{"formula": "KNd(CO3)2", "sg": "Pmn2_1, no. 31", "xc": "r²SCAN", "m*h,b [m₀]": 1.8}
{"formula": "chalcopyrite CuBSe2", "xc": "HSE", "computed bandgap [eV]": 2.40}
{"formula": "Cs2RbFe(CN)6", "sg": "P2_1/c, no. 14", "xc": "r²SCAN", "E above hull [meV per atom]": 94, "cohesive energy per atom [eV atom⁻¹]": 5.27, "density ρ [g/cm3]": 2.58}
{"formula": "InAsS4", "sg": "I-4, no. 82", "case": "electrons as charge carriers", "xc": "HSE06 + spin-orbit coupling", "thermoelectric power (TEP) at 600 K with doping of 1e+18 per cubic centimetre [uV/K]": -558, "thermoelectric power (TEP) at 600 K with doping of 1e+19 per cubic centimetre [uV/K]": -362, "thermoelectric power (TEP) at 600 K with doping of 1e+20 per cubic centimetre [uV/K]": -177, "thermoelectric power (TEP) at 600 K with doping of 1e+21 per cubic centimetre [uV/K]": -73}
{"formula": "Ba2Te2Se5", "sg": "Imma, no. 74", "xc": "r2SCAN+rVV10", "ΔHf [eV atom⁻¹]": -1.00}
{"formula": "Ag(XeF2)2(PF6)", "sg": "I4/mcm, no. 140", "xc": "r2SCAN+rVV10", "remark": "without LO-TO splitting", "top zone-centre optical mode [1/cm]": 822}
{"formula": "Ca5MnP4", "sg": "Cm", "case": "at 300 K", "xc": "r²SCAN", "frequency at 50% cumulative lattice thermal conductivity [1/cm]": 45, "frequency at 90% cumulative lattice thermal conductivity [1/cm]": 183}
{"formula": "LiTlHPO3", "sg": "C2, no. 5", "case": "N atom occupying an O lattice site, 4c (0.15, 0.56, 0.59)", "xc": "r2SCAN+rVV10 with HSE06 band edges", "remark": "further charges may be stable", "unpaired electron count at charge +1": 0.00, "unpaired electron count at charge 0": 1, "unpaired electron count at charge -1": 0.00}
{"formula": "monolayer Bi2Te3 on Pt(110)", "xc": "r2SCAN+rVV10", "remark": "the sheet didn't stay whole", "ideal work of separation (unrelaxed) [J m-2]": 3.486, "vertical distance between the monolayer and the surface [angstrom]": 1.582, "WF of the contact [eV]": 5.586, "VL shift on addition of the two-dimensional layer [eV]": -0.844}
{"formula": "RbBe4As3", "sg": "P4/mmm, no. 123", "case": "with the lattice vectors of CsBe4As3", "xc": "AM05", "effective mass of electrons [m₀]": 0.39}
{"formula": "Sc2AgGa", "sg": "P4/mmm", "case": "(110) surface, 7.0 Å film", "xc": "GGA-PBEsol", "work function [eV]": 3.71}
{"formula": "PbCdBr2I2", "sg": "C2/m, no. 12", "xc": "HSE06+D3", "frequency of the lowest Γ-point optical mode (negative values denote imaginary frequencies) [1/cm]": 33.51}
{"formula": "Co3N", "sg": "P6322", "xc": "r²SCAN", "average Bader volume of Co [Å^3]": 10.3, "average Bader volume of N [Å^3]": 7.8}
{"formula": "chalcopyrite silver indium sulfide", "case": "uniaxial [100] strain of -1%", "xc": "GGA-PBEsol", "V/N [Å3/atom]": 23.8, "experiment": "unstrained AgInS2 (I-42d): volume = 24.16 Å³/atom (diffraction)"}
{"formula": "tantalum disulfide (TaS2)", "sg": "P2_1/c, no. 14", "xc": "GGA-PBEsol", "electronic DOS in a window of about ±0.4 eV centered on the Fermi energy [states/eV per atom]": 0.469}
{"formula": "CrMnAs", "sg": "P4/nmm, no. 129", "xc": "r²SCAN", "CIE 1976 lightness": 72, "a* value": -1, "CIELAB yellow-blue coordinate b*": 2, "CIELAB chroma C*": 2}